tetragonal SrSnP (space group No. 129)
functional: PBEsol+SOC
superconducting gap parameter Δ: 0.065 meV
London length λL: 59 nm
coherence length ξ: 1800 nm
renormalized Sommerfeld coefficient γ0(1 + λep): 2.8 mJ/(K² mol of formula units)
total density of states at EF (spin up + spin down): 0.27 per eV per atom
ωp: 4.1 eV
experiment: Sommerfeld coefficient 2.769 mJ/(mol K²) (by heat capacity, on a single crystal)

cubic AuIn₂ (space group No. 225)
functional: DFT-r2SCAN
superconducting gap parameter Δ: 0.025 meV
London length λL: 31 nm
coherence length ξ: 7400 nm
renormalized Sommerfeld coefficient γ0(1 + λep): 3.3 mJ/(K² mol of formula units)
total density of states at EF (spin up + spin down): 0.33 per eV per atom
ωp: 7.5 eV
experiment: Sommerfeld coefficient 3.15 mJ/(mol K²)

cubic Ni₂TiAl (space group No. 225)
functional: DFT-r2SCAN
superconducting gap parameter Δ: 0.43 meV
relative variation of the superconducting energy gap Δ: 57 %
London length λL: 58 nm
coherence length ξ: 100 nm
renormalized Sommerfeld coefficient γ0(1 + λep): 12 mJ/(K² mol of formula units)
total density of states at EF (spin up + spin down): 0.81 per eV per atom
experiment: Sommerfeld coefficient 13.368 mJ/(mol K²) (Heusler)

hexagonal SrPtAs (space group No. 194)
functional: DFT-r2SCAN
superconducting gap parameter Δ: 0.65 meV
relative variation of the superconducting energy gap Δ: 42 %
London length λL: 55 nm
coherence length ξ: 100 nm
renormalized Sommerfeld coefficient γ0(1 + λep): 8.1 mJ/(K² mol of formula units)
total density of states at EF (spin up + spin down): 0.64 per eV per atom
experiment: Sommerfeld coefficient 7.32 mJ/(mol K²)

1T-palladium ditelluride
functional: DFT-r2SCAN
superconducting gap parameter Δ: 0.19 meV
relative variation of the superconducting energy gap Δ: 68 %
London length λL: 46 nm
coherence length ξ: 540 nm
renormalized Sommerfeld coefficient γ0(1 + λep): 5.4 mJ/(K² mol of formula units)
total density of states at EF (spin up + spin down): 0.49 per eV per atom
experiment: Sommerfeld coefficient 6 mJ/(mol K²) (from 0.4 to 3 K, from the normal state's heat capacity, on a single crystal)

tetragonal tungsten monoboride
functional: PBEsol+SOC
superconducting gap parameter Δ: 0.17 meV
relative variation of the superconducting energy gap Δ: 50 %
London length λL: 43 nm
coherence length ξ: 550 nm
renormalized Sommerfeld coefficient γ0(1 + λep): 2.0 mJ/(K² mol of formula units)
total density of states at EF (spin up + spin down): 0.30 per eV per atom
experiment: Sommerfeld coefficient 2.12 mJ/(mol K²)

CaNi2As2 (space group I4/mmm)
functional: DFT-r2SCAN
superconducting gap parameter Δ: 0.12 meV
relative variation of the superconducting energy gap Δ: 100 %
London length λL: 50 nm
coherence length ξ: 630 nm
renormalized Sommerfeld coefficient γ0(1 + λep): 8.0 mJ/(K² mol of formula units)
total density of states at EF (spin up + spin down): 0.44 per eV per atom
experiment: Sommerfeld coefficient 9.3 mJ/(mol K²) (from 2 to 10 K, from the heat capacity, on a single crystal)

hexagonal tantalum disilicide
functional: DFT-r2SCAN
superconducting gap parameter Δ: 0.041 meV
London length λL: 63 nm
coherence length ξ: 1800 nm
renormalized Sommerfeld coefficient γ0(1 + λep): 2.9 mJ/(K² mol of formula units)
total density of states at EF (spin up + spin down): 0.30 per eV per atom
ωp: 3.7 eV
experiment: Sommerfeld coefficient 3.21 mJ/(mol K²) (low-temperature specific heat), plasma energy 2.6 eV (optical)

tetragonal YRh₄B₄ (space group No. 137)
functional: DFT-r2SCAN
superconducting gap parameter Δ: 2.2 meV
relative variation of the superconducting energy gap Δ: 37 %
London length λL: 74 nm
coherence length ξ: 17 nm
renormalized Sommerfeld coefficient γ0(1 + λep): 22 mJ/(K² mol of formula units)
total density of states at EF (spin up + spin down): 0.50 per eV per atom
experiment: Sommerfeld coefficient 27.99 mJ/(mol K²) (CeCo4B4 type, heat capacity)

rock-salt tin monoarsenide
functional: PBEsol+SOC
superconducting gap parameter Δ: 0.12 meV
London length λL: 27 nm
coherence length ξ: 1800 nm
renormalized Sommerfeld coefficient γ0(1 + λep): 2.2 mJ/(K² mol of formula units)
total density of states at EF (spin up + spin down): 0.32 per eV per atom
ωp: 8.9 eV
experiment: Sommerfeld coefficient 2.18 mJ/(mol K²)